Simulation summary

Compound	Space group	Theory	Result	experiment
hexagonal GaRhTi	P63/mmc	r2SCAN	maximum spin moment within an atomic sphere 0.34 Bohr magnetons	-
rhombohedral Ni3Mn2P	R-3m	r2SCAN	maximum spin moment within an atomic sphere 3.87 Bohr magnetons	-
orthorhombic InZr2Sc3	Pmc21	r2SCAN	maximum spin moment within an atomic sphere 0.18 Bohr magnetons	-
trigonal Np2N2Se	P-3m1	r2SCAN	maximum spin moment within an atomic sphere 2.53 Bohr magnetons	-
NaGdTe4	P4/nbm	r2SCAN+rVV10	maximum spin moment within an atomic sphere 7.07 Bohr magnetons	-
MnGeF6	Fm-3m	r2SCAN+U	maximum spin moment within an atomic sphere 4.28 Bohr magnetons	-
monoclinic molybdenum oxytrichloride	P21/c	r2SCAN+U+rVV10	maximum spin moment within an atomic sphere 0.40 Bohr magnetons; altermagnetic stabilisation energy, min E_other − min E_AM -3.0 meV per magnetic atom	-
hexagonal Mn6ScGe6	P6/mmm	r2SCAN	maximum spin moment within an atomic sphere 2.42 Bohr magnetons; altermagnetic stabilisation energy, min E_other − min E_AM -198 meV per magnetic atom	ordered moment = 2.12 μB (for Mn, 1.5 K, neutron powder diffraction)